monoclinic Y3NiTe (C2/m, No. 12) | r2SCAN+rVV10 | formation energy: -0.78 eV atom⁻¹
InSbTe2 (R3m) | r2SCAN+rVV10 | minimum Grüneisen parameter of zone-center modes above 50 cm⁻¹: -4.17 | Grüneisen constant of the highest-wavenumber vibration at the Brillouin zone centre: 0.29 | dω/dP of the highest Raman-active mode: 1.76 cm⁻¹ per GPa | dω/dP of the highest-frequency Γ-point mode: 1.76 cm⁻¹ per GPa | maximum zone-center phonon frequency without the nonanalytic correction: 148 1/cm | bulk modulus from hydrostatic compression: 25 GPa
cubic La2Sn2O7 (Fd-3m, No. 227) | derived from HSE06, and from the study of doping limits (r2SCAN, against HSE06's band edges) | Fermi energy range ΔEF between the two doping limits: 3.38 eV
Zn2SiO4 phase II, Al on the Zn site | hybrid DFT (HSE06) | (0/+) donor level above the valence band: 4.67 eV | (0/+) donor level below the conduction band: 0.06 eV
ScNi4Sb (F-43m) | DFT (r2SCAN) | Sc 3d projected DOS at the Fermi level (states/eV per Sc atom): 0.18 | Ni 3d projected DOS at the Fermi level (states/eV per Ni atom): 0.67 | Sb 5s projected DOS at the Fermi level (states/eV per Sb atom): 0.004 | Sb 5p projected DOS at the Fermi level (states/eV per Sb atom): 0.30
Rb3KVCl6 (R-3c) | r2SCAN+U+rVV10 | mean V spin magnetic moment including the spin polarization it induces: 3 Bohr magnetons
monoclinic V9Ir (C2/m, No. 12), 193Ir Mössbauer parameters | DFT (r2SCAN) | δ(Ir) relative to metallic Ir: 2.20 mm/s
monoclinic K5AlW6O22 (C2, No. 5) | DFT (r2SCAN) | volume per atom: 15.4 Å3/atom
monoclinic Bi2Hg3S2Cl8 (C2/m, No. 12), conduction electrons | HSE06+SOC | S at carrier concentration 1e+18 cm⁻³ and T = 600 K: -689 uV/K | S at carrier concentration 1e+19 cm⁻³ and T = 600 K: -490 uV/K | S at carrier concentration 1e+20 cm⁻³ and T = 600 K: -292 uV/K | S at carrier concentration 1e+21 cm⁻³ and T = 600 K: -92 uV/K
orthorhombic MgNiMoO(PO4)2 (Pnma, No. 62) | r2SCAN+U | unsigned quadrupole coupling constant (QCC) of Ni: 3.92 MHz | position of the highest-frequency peak in the nickel NQR spectrum: 1.99 MHz | molybdenum electric field gradient (Vzz): -14.4 ×10²¹ V/m² | asymmetry parameter of the electric field gradient at Mo: 0.66 | unsigned quadrupole coupling constant (QCC) of Mo: 7.65 MHz | position of the highest-frequency peak in the molybdenum NQR spectrum: 2.14 MHz
orthorhombic TmNiSi2 (Cmcm, No. 63) | DFT (r2SCAN) | formation energy: -0.86 eV atom⁻¹
tetragonal Y5Ir4Cu (P4/mmm, No. 123) | DFT (r2SCAN) | minimum Y–Ir interatomic distance: 2.93 Å | minimum Y–Cu interatomic distance: 3.02 Å
monoclinic Hf5ZrN6 (Cm, No. 8), neutral C interstitial defect, relative to the pure elements, supercell of 36 atoms | hybrid DFT (HSE06) (remark: doubtful: it includes the strain energy of another functional's geometry) | formation energy E_f: 4.81 eV
CsKBr2 (Fm-3m) | DFT (PBEsol) | volume per atom: 34.9 Å3/atom
tetragonal CaYRhPd (P4mm, No. 99) | DFT (r2SCAN) | Ca 3d projected DOS at the Fermi level (states/eV per Ca atom): 0.15 | Y 4d projected DOS at the Fermi level (states/eV per Y atom): 0.34 | Rh 4d projected DOS at the Fermi level (states/eV per Rh atom): 0.31 | Pd 4d projected DOS at the Fermi level (states/eV per Pd atom): 0.13
orthorhombic Sr3Pd2Ag3 (Cmcm, No. 63) | DFT (r2SCAN) | bare Drude plasma energy: 3.19 eV | smallest eigenvalue of the unscreened plasma frequency tensor: 2.78 eV | lowest bulk plasmon energy: 8.15 eV | −ε′/ε″ (633 nm): 0.37 | opaque-surface solar absorptance α_sol: 43 % | T_vis of a 10 nm film: 39 %
beta-HfB2O5 | PBE0 | bulk modulus B0: 241 GPa [experiment: bulk modulus 223 GPa (single crystal, synchrotron single-crystal X-ray diffraction in a diamond anvil cell)]
β-SbO2 (C2/c, No. 15) | DFT (r2SCAN) | formation energy: -1.50 eV atom⁻¹ [experiment: SbO2 (phase not stated): formation enthalpy -1.568 eV/atom (298 K)]
Sr2Mn4SiGe3 (Amm2) | DFT (r2SCAN) | bulk modulus B0: 61 GPa
tetragonal Mg4AuGaSi (P4/mmm, No. 123) | r2SCAN, for the best-conducting or the mean polarisation (remark: above a zero of ε1 at 1.76 eV that is too damped to count) | lowest plasmon energy for the most conductive or the average polarisation: 13.02 eV
tetragonal Nb5Pd4As4 (I4/m, No. 87) | DFT (r2SCAN) | minimum Pd–As interatomic distance: 2.45 Å | minimum Nb–As interatomic distance: 2.65 Å
cubic Sc4IrAl (F-43m, No. 216) | DFT (r2SCAN) | mean Bader basin volume V_Bader of Sc: 14.5 Å³ | mean Bader basin volume V_Bader of Ir: 36.1 Å³ | mean Bader basin volume V_Bader of Al: 30.7 Å³
CaIn2F8 (C2/m), Sn on In's site | r2SCAN with HSE06 band edges | (-/+) transition level above the valence band: 5.46 eV | (-/+) transition level below the conduction band: 1.44 eV
tetragonal Hf2Pd3Ag (P4mm, No. 99), under uniaxial strain of -0.5% in the [001] direction | PET-OMat-S (machine-learned potential) | volume per atom: 17.5 Å3/atom
orthorhombic HfIrZn (Cmcm, No. 63), 193Ir Mössbauer parameters | DFT (r2SCAN) | δ(Ir) relative to metallic Ir: 1.50 mm/s
cubic Na6O(AsO4)I (F-43m, No. 216) | DFT (r2SCAN) | volume per atom: 17.1 Å3/atom
BaCa2Cu2Ge2 (R-3m) | DFT (r2SCAN) | Ge 4p orbital occupancy per atom: 4.1 | EF-referenced center of mass of the occupied Ge 4p partial DOS: -1.90 eV
NaBeP (P63/mmc) | r2SCAN+rVV10 | bulk modulus B0: 56 GPa
hexagonal Bi2CuAgO4 (P-6m2, No. 187), keeping the Y2CuAgO4 lattice | GW (G0W0 from PBE) | calculated Eg (direct): 2.075 eV
monoclinic Mg2ZnTe3 (Cc, No. 9), Li on the Zn site, in the growth environment that most promotes this defect | r2SCAN+rVV10 with HSE06 band edges (remark: further charges may be stable) | defect formation enthalpy with the Fermi energy at midgap: 0.00 eV
non-crystalline Mg/Ga-doped ZnO (11 cation % Mg and 9 cation % Ga) | r2SCAN+rVV10 (remark: a learned potential made the glass) | constant-volume specific heat (harmonic approximation, 100 K): 0.240 J/g·K | constant-volume specific heat (harmonic approximation, 150 K): 0.344 J/g·K | constant-volume specific heat (harmonic approximation, 200 K): 0.423 J/g·K | constant-volume specific heat (harmonic approximation, 250 K): 0.479 J/g·K | constant-volume specific heat (harmonic approximation, 300 K): 0.520 J/g·K | constant-volume specific heat (harmonic approximation, 400 K): 0.569 J/g·K
Zr9Mo4O3 (P63/mmc) | hybrid DFT (HSE06) | formation energy: -1.13 eV atom⁻¹